First-principles data

| crystal | symmetry | system | theory | remark | result | lab value |
|---|---|---|---|---|---|---|
| monoclinic cadmium thiocyanate | #6 | - | HSE | - | theoretical Eg 3.7 eV | - |
| hexagonal CsNbPo₃ | #194 | - | r2SCAN+rVV10 | - | magnetization M 0.0 μB per atom | - |
| rhombohedral Li₂GeTeO₆ | #146 | - | HSE | - | theoretical smallest valence-to-conduction band separation at the same k-point 3.95 eV; density 5.53 g/cm³ | band gap = 4.65 eV (powder, diffuse reflectance) |
| rhombohedral iron(III) iodide | #148 | - | r2SCAN+U+rVV10 | - | E_f -0.3 eV/atom | - |
| rhombohedral K₃Au₃Sb₂ | #166 | - | r2SCAN+rVV10 | - | bulk modulus B 25 GPa | - |
| tetragonal Hf₄Ta₅C₅N₄ | #139 | - | r²SCAN | - | rigidity modulus 198 GPa; elastic modulus 488 GPa | - |
| α-cristobalite silica | #92 | (001) slab, 7.0 Å thick film | HSE06@PBE | - | surface EA 4.0 eV | SiO2 (amorphous): surface electron affinity = 0.9 eV (298 K) |
| rhombohedral CaHfN₂ | #166 | - | r²SCAN | - | magnetization M 0.0 μB per atom | - |
| tetragonal BaIn₃Al | #107 | - | GGA-PBEsol | - | density 6.17 g/cm³; electronic density of states at the Fermi level N(EF) 0.22 per eV per atom | - |
| triclinic Cu₂Co₉O₁₁ | #2 | - | r²SCAN | - | density 6.57 g/cm³; formation energy ΔEcp relative to the most competing phases 192 meV per atom; cohesive energy (E_coh) 4.71 eV/atom | - |
| orthorhombic ordered AuBr₀.₂₅Cl₀.₇₅ | #25 | compare: mixture | PBE against the same mixture | - | PBE energy relative to the mixture of competing phases 5 meV per atom | - |
| trigonal HfNbCS₂ | #156 | - | r2SCAN, from the Fermi surface | - | mean plasma frequency 3.85 eV | - |
| m-zirconia | - | at a pressure of 3 GPa | HSE06@PBE | - | theoretical smallest direct gap 5.726 eV | ZrO2 (monoclinic, P21/c) at ambient pressure: smallest direct gap = 5.3 eV (electron energy loss spectroscopy) |
| AlB2-type zirconium diboride | #191 | - | r2SCAN, from the optical spectrum | - | ωp,intra 4.53 eV | - |
| tetragonal Sr₂ZnN₂ | #139 | (001) plane strained biaxially by +0.75% | RPBE | doubtful | orientationally averaged effective hole mass (harmonic average) 0.833 mₑ | - |
| CrVMo2O6 | R-3 | - | r2SCAN+U | - | magnetization M 0.0 μB per atom | - |
| monoclinic KBaNiF₇ | #9 | spin-restricted | r2SCAN+U | - | mean atomic volume 15 Å^3/atom | - |
| IrFeCoSi | F-43m | - | MACE-MPA-0 (machine-learned potential) | - | frequency of the lowest Γ-point optical mode (negative values denote imaginary frequencies) 171.5 cm⁻¹ | - |
| tetragonal MgSn₇ | #139 | - | GGA-PBE | - | magnetization M 0.0 μB per atom | - |
| tetragonal perovskite barium titanate | - | [001] axis strained uniaxially by +1% | GGA-PBE | - | theoretical Eg 1.8 eV | BaTiO3 (P4mm): band gap = 3.3 eV (n-type) |
| BaAl2O4 | P6322 | - | HSE | - | theoretical Eg 5.6 eV | BaAl2O4 (P63): optical gap = 6.5 eV (roughly, at 10 K, by ultraviolet excitation spectroscopy, on a powder) |
| tetragonal tantalum oxytrifluoride | #82 | - | HSE | - | theoretical Eg 6.3 eV | - |
| trigonal TiNbN | #156 | - | r²SCAN | - | E_f -1.2 eV/atom | - |
| PdRuGe | F-43m | - | r²SCAN | - | frequency of the lowest Γ-point optical mode (negative values denote imaginary frequencies) 199.3 cm⁻¹ | - |
| ZnSb2 | I41/amd | - | r2SCAN+rVV10 | - | density 5.72 g/cm³; formation energy ΔEcp relative to the most competing phases 17 meV per atom; cohesive energy (E_coh) 2.46 eV/atom; electronic density of states at the Fermi level N(EF) 0.07 per eV per atom | - |
| α-germanium telluride | #160 | (112̄0) slab, 4.2 Å thick film | HSEsol | - | theoretical Eg 1.0 eV | bulk GeTe (R3m): optical gap = 0.8 eV (crystalline, approximate absorption edge, probably Burstein-shifted above the true gap) |
| Ba2InSbS5 | Cmc21 | on the lattice of Ba2InSbSe5 | WC | - | theoretical smallest direct gap 1.551 eV | - |
| HfMoVC2 | R3m | - | SevenNet-0 (machine-learned potential) | - | mean atomic volume 12 Å^3/atom | - |
| Gd2GeI2 | P-3m1 | - | r2SCAN+rVV10 | - | maximum atomic magnetic moment μ_max 7.06 Bohr magnetons; saturation magnetic polarisation Js 0.00 T; energy by which FM order is favored over the best competing order -14 meV per magnetic atom | - |
| tetragonal Li₂Ta₃Ir₂Al | #122 | - | GGA-PBE | - | density 13.10 g/cm³; formation energy ΔEcp relative to the most competing phases 224 meV per atom; cohesive energy (E_coh) 6.03 eV/atom; electronic density of states at the Fermi level N(EF) 0.76 per eV per atom | - |
| B2 ZrPd | - | - | GGA-PBE | - | density 8.71 g/cm³; cohesive energy (E_coh) 5.54 eV/atom; electronic density of states at the Fermi level N(EF) 1.20 per eV per atom | - |
| hexagonal ThNiIn | #189 | - | r²SCAN | - | magnetization M 0.0 μB per atom | - |